Computed values

Task: estimate the DFT-HSE06 result for RuCs₂I₂F₄ in C2/m.
Answer: computed least direct gap 1.73 eV

Q: What does rMS-RPBEl give for full-Heusler GaCo₂Zr in Fm3̄m (ε_biax = +1% in the (001) plane)?
A: The density of states within about 0.2 eV of the Fermi level is 0.366 states/eV per atom, the mean Fermi velocity is 3.740 10⁵ m/s, the spin polarisation near the Fermi level is 87.77 %, the largest spin moment on one atom is 0.725 μB, the energy relative to the unstrained cell is 2.217 meV/atom and the mean in-plane stress, positive in tension is 2.497 GPa.

Q: What does DFT-r2SCAN give for oP10-CrB₄?
A: The rms displacement along one axis at 0 K (Cr) is 0.031 Å and the rms displacement along one axis at 0 K (B) is 0.052 Å.

Q: What does r2SCAN+rVV10 give for InCdCsI₄ in P2₁/m?
A: The mean Bader basin volume (Cs) is 42.0 Å³, the mean Bader basin volume (Cd) is 21.4 Å³, the mean Bader basin volume (In) is 33.6 Å³ and the mean Bader basin volume (I) is 51.5 Å³.

Task: estimate the HSE06 + SOC result for holes in alpha-Sr2V2O7 in P-1 (remark: The holes are so heavy that they may hop rather than move in bands, which the calculation assumes).
Answer: Seebeck coefficient at 900 K (doping 1e+18 per cm³) 854 μV/K, Seebeck coefficient at 900 K (doping 1e+19 per cm³) 656 μV/K, Seebeck coefficient at 900 K (doping 1e+20 per cm³) 458 μV/K and Seebeck coefficient at 900 K (doping 1e+21 per cm³) 259 μV/K

Task: estimate the DFT-r2SCAN result for Al₃GaN₄ in Pmn2₁.
Answer: electrons per atom (filled shells, N 2p) 4.5 and band centre from the valence band top (filled shells, N 2p) -2.37 eV

Task: estimate the DFT (LDA) result for Ca2NH in R3m.
Answer: volume 15 Å³ per atom
Measurements on Ca2NH (Fd-3m) find a volume of 16.28 Å³/atom (293 K, diffraction).

Q: What does r2SCAN + SOC give for electron transport in Mg₃Sr₄F₁₄ in P6̄2m?
A: The highest power factor over relaxation time (300 K) is 3.1 ×10¹⁰ W/(m K² s), the highest power factor over relaxation time (600 K) is 8.5 ×10¹⁰ W/(m K² s) and the highest power factor over relaxation time (900 K) is 15 ×10¹⁰ W/(m K² s).

Task: estimate the HISS+SOC result for a (010)-oriented surface of In₂PSb in Cm (4.4 Å thick).
Answer: computed smallest direct gap 2.432 eV

Task: estimate the DFT-r2SCAN result for Pd₅RhTi₆ in Immm.
Answer: volume 15 Å³ per atom

Q: What does DFT-r2SCAN give for C6H9AsO6 in R3c?
A: The r2SCAN gap without the coupling is 5.15 eV.

Q: What does DFT-r2SCAN give for Al₃Y₅La in P6̄2m (remark: metallic, and in good metals electrons carry most of the heat)?
A: The bulk over shear modulus is 1.67, the longitudinal sound speed is 4.62 km/s, the transverse sound speed is 2.66 km/s, the mean sound speed is 2.96 km/s, the Debye temperature is 293 K and the minimum lattice thermal conductivity is 0.61 W/(m K).